At the PBEsol+DMFT at 600 K with a fixed double counting level, Ca5Ni3 (space group I4/mcm) shows a magnetic-ion contribution to the states at the poorer edge of the DMFT gap (0 if there is no gap or a wide band sets it) of 0.00 % and an electronic heat capacity coefficient by DMFT of 13.44 mJ/(mol K²).
According to r²SCAN+rVV10, Mg2In2Bi3 (space group P-1) has an energy above the convex hull of 88 meV per atom, a cohesive energy of the solid of 2.45 eV/atom, a total density of states (TDOS) at EF of 0.27 per eV per atom, an unrenormalized Sommerfeld coefficient γ0 of 4.41 mJ/(mol K²), a crystal density of 7.38 g/cm3 and a DFT+SOC formation energy of -0.069 eV/atom.
At the PBEsol+DMFT level, Hf2NbVN4 (space group P-1) (P-1 atomic arrangement with 60% mixed pairs) shows a Sommerfeld coefficient of 4.632 mJ/(mol K²).
In the lab, MnP (Pnma) shows a band gap of 0 eV (a metal, no gap) and a Sommerfeld coefficient of 8.3 mJ/(mol K²) (roughly). According to PBEsol+DMFT at 600 K with a fixed double counting, paramagnetic, MnP (space group Pnma) (double counting: fixed, bands: pbesol, kelvin: 600) has a gap in the paramagnetic DMFT spectral function of 0.0 eV, a DMFT mass renormalization of 1.60, a Sommerfeld parameter γ per f.u. in dynamical mean-field theory (DMFT) of 7.9 mJ/(mol K²), a max. long-lived local moment mz (DMFT, PM phase) of 0.60 μ_B and a max. local √⟨m_z²⟩ (DMFT) of 1.93 μ_B.
At the PBEsol+DMFT at 600 K with a fixed double counting level, CoSn8 (space group P-62m) shows a magnetic-ion contribution to the states at the poorer edge of the DMFT gap (0 if there is no gap or a wide band sets it) of 0.00 % and an electronic heat capacity coefficient by DMFT of 13.5 mJ/(mol K²).
At the PBEsol+DMFT level, Zr4PdLi (space group P4/mmm) shows a Sommerfeld coefficient of 7.248 mJ/(mol K²).
According to r²SCAN+DMFT at 600 K with a fixed double counting, TiTa15Fe32Al16 (space group Im-3m) (double counting: fixed, bands: r2scan, kelvin: 600) has a magnetic-ion contribution to the states at the poorer edge of the DMFT gap (0 if there is no gap or a wide band sets it) of 0.00 % and an electronic heat capacity coefficient by DMFT of 32 mJ/(mol K²).
At the r2SCAN level, L1₁-ordered PtCu shows a phonon contribution to the entropy (T = 50 K) of 7.8 J/(mol K), a phonon contribution to the entropy (T = 100 K) of 26.4 J/(mol K), a phonon contribution to the entropy (T = 200 K) of 55.0 J/(mol K), a phonon contribution to the entropy (T = 298 K) of 73.6 J/(mol K), a phonon contribution to the entropy (T = 600 K) of 107.8 J/(mol K) and a phonon contribution to the entropy (T = 1000 K) of 133.0 J/(mol K).
At the r2SCAN level, LaYPS (space group R3m) shows an energy above the convex hull of 24 meV per atom, a cohesive energy of the solid of 5.75 eV/atom, a total density of states (TDOS) at EF of 0.34 per eV per atom, an unrenormalized Sommerfeld coefficient γ0 of 3.20 mJ/(mol K²) and a crystal density of 4.96 g/cm3.
According to r²SCAN+rVV10, Cu2CdIn2Se5 (space group Cm) has a phonon contribution to the entropy (T = 50 K) of 71 J/(mol K), a phonon contribution to the entropy (T = 100 K) of 168 J/(mol K), a phonon contribution to the entropy (T = 200 K) of 312 J/(mol K), a phonon contribution to the entropy (T = 298 K) of 405 J/(mol K), a phonon contribution to the entropy (T = 600 K) of 576 J/(mol K) and a phonon contribution to the entropy (T = 1000 K) of 702 J/(mol K).
At the r2SCAN level, Mg5In6Sn (space group Immm) shows an energy above the convex hull of 51 meV per atom, a cohesive energy of the solid of 2.28 eV/atom, a total density of states (TDOS) at EF of 0.38 per eV per atom, an unrenormalized Sommerfeld coefficient γ0 of 10.8 mJ/(mol K²), a crystal density of 5.50 g/cm3 and a DFT+SOC formation energy of -0.095 eV/atom.
At the r²SCAN+rVV10 level, SrCa2F (space group Fd-3m) shows an energy above the convex hull of 85 meV per atom, a cohesive energy of the solid of 3.34 eV/atom, a total density of states (TDOS) at EF of 0.41 per eV per atom, an unrenormalized Sommerfeld coefficient γ0 of 3.88 mJ/(mol K²) and a crystal density of 2.13 g/cm3.
According to r2SCAN, Sr2LaAu3 (space group Cmmm) has an energy above the convex hull of 44 meV per atom, a cohesive energy of the solid of 3.77 eV/atom, a total density of states (TDOS) at EF of 0.69 per eV per atom, an unrenormalized Sommerfeld coefficient γ0 of 9.72 mJ/(mol K²), a crystal density of 9.12 g/cm3 and a DFT+SOC formation energy of -0.811 eV/atom.
At the r2SCAN level, TiAuAl (space group P6_3/mmc) shows a heat capacity at constant volume (50 K) of 22.2 J/(mol K), a heat capacity at constant volume (100 K) of 44.4 J/(mol K), a heat capacity at constant volume (200 K) of 63.3 J/(mol K), a heat capacity at constant volume (298 K) of 69.0 J/(mol K), a heat capacity at constant volume (600 K) of 73.2 J/(mol K) and a heat capacity at constant volume (1000 K) of 74.4 J/(mol K).
According to r2SCAN, Y4CoBi (space group P2_1/c) has an energy above the convex hull of 54 meV per atom, a cohesive energy of the solid of 4.31 eV/atom, a total density of states (TDOS) at EF of 0.41 per eV per atom, an unrenormalized Sommerfeld coefficient γ0 of 5.76 mJ/(mol K²), a crystal density of 6.35 g/cm3 and a DFT+SOC formation energy of -0.379 eV/atom.
According to PBEsol+DMFT, HfZrCr3Mo (space group R3m) has a Sommerfeld coefficient of 10.122 mJ/(mol K²).